First-principles data

RuCuAl2 (P4/mmm, No. 123); DFT (PBEsol); density of electronic states g(E) within roughly 0.2 eV on either side of the Fermi level 0.303 states/eV per atom; average Fermi velocity 6.471 10⁵ m/s; Hill shear modulus 91.27 GPa; Hill Young's modulus EH 232.6 GPa; elastic modulus C11 267.6 GPa; elastic modulus C12 127.1 GPa
Na6Ni3Sn7O20 (Pm, No. 6); r²SCAN+U (remark: the magnetic order is undecided); total magnetic moment per atom 0.1 μB per atom
InAl3Sb2As2 (P-4m2, No. 115); DFT (PBEsol); lowest zone-centre optic mode frequency (negative when imaginary) 53.48 1/cm; average lattice thermal conductivity at 300 K 20.29 W/m·K; κL (⊥ c, 300 K) 22.49 W/m·K; c-axis lattice thermal conductivity at 300 K 15.90 W/m·K; mean κ_lat of the monoisotopic crystal at T = 300 K 20.47 W/m·K
K2MoO4 (Fd-3m, No. 227); DFT (r2SCAN); total magnetic moment per atom 0.0 μB per atom
NaLi3O2 (Pn-3m); DFT (PBE); formation energy per atom -1.6 eV per atom
CaNiN (P4/mmm), compare: structure; RPBE; bandgap computed using the RPBE functional 0.00 eV
Ni5Sb2 (C2/m, No. 12); DFT (r2SCAN); density ρ 9.58 g/cm³; signed distance to the hull of all other phases (positive above) 21 meV per atom; E_coh per atom 4.18 eV per atom; DOS at EF 0.73 per eV per atom
Li2Ce3P2O4 (I4/mmm, No. 139); DFT (r2SCAN); volume per atom 15 A^3/atom
Na7CdBC57 (P1, No. 1); DFT (r2SCAN); formation energy per atom 0.0 eV per atom
hexagonal WC (P-6m2, No. 187), +3% biaxial strain in the (0001) plane; SevenNet-0 (machine-learned potential) (remark: without LO-TO splitting); ω_max(Γ) 428 1/cm
KTl2YCl6 (Fm-3m, No. 225); r²SCAN0; formation energy per atom -2.0 eV per atom
HfSiO4 (Cmmm, No. 65); DFT-LDA; static k value 21 [experiment: HfSiO4 (amorphous): static permittivity = 11]
NaInPo2 (Pna21, No. 33); r²SCAN+rVV10; total magnetic moment per atom 0.0 μB per atom
HfPtSi (F-43m, No. 216); rSCAN; elastic modulus C44 90.41 GPa; νH 0.315; polycrystalline longitudinal sound velocity 4.791 km s⁻¹; vt (polycrystal) 2.489 km s⁻¹; ΘD (elastic) 313.1 K
ZrTaTi2Si4 (Pmmm, No. 47); BLYP; density of electronic states g(E) within roughly 0.2 eV on either side of the Fermi level 0.547 states/eV per atom
Ba2LaCu3O7 (Pmmm, No. 47), +1% biaxial strain in the (001) plane; PET-MAD-S 1.6 (machine-learned potential); volume per atom 14 A^3/atom
AlPO4 (I-4, No. 82), at 4 GPa; DFT (PBEsol); lowest zone-centre optic mode frequency (negative when imaginary) 166.3 1/cm; average lattice thermal conductivity at 300 K 9.085 W/m·K; κL (⊥ c, 300 K) 9.593 W/m·K; c-axis lattice thermal conductivity at 300 K 8.070 W/m·K; mean κ_lat of the monoisotopic crystal at T = 300 K 9.089 W/m·K
zinc-blende GaSb; DFT (PBE); volume per atom 30 A^3/atom
MgS4 (C2, No. 5); DD-RSH-CAM; calculated bandgap 3.7 eV
TaAu2 (P6/mmm, No. 191); DFT (PBEsol); square-wire resistivity ρ (w = 8 nm, T = 300 K) 9.1 uOhm cm
RaGa2Te4 (I-4); r²SCAN+rVV10; density ρ 5.49 g/cm³; signed distance to the hull of all other phases (positive above) 64 meV per atom; E_coh per atom 3.38 eV per atom
LaIn3 (Pm-3m, No. 221); PBE+D3(BJ); calculated bandgap 0.0 eV [experiment: band gap = 0 eV (a metal, no gap)]
Sr2TiSnO6 (Fm-3m, No. 225), on the lattice of Sr2ZrSnO6; PBEsol+U; calculated lowest direct band-gap energy E_dir 2.437 eV
Heusler LiPd2Ge, -3% uniaxial strain along [001], other dimensions held; DFT (PBEsol); lowest zone-centre optic mode frequency (negative when imaginary) 134.8 1/cm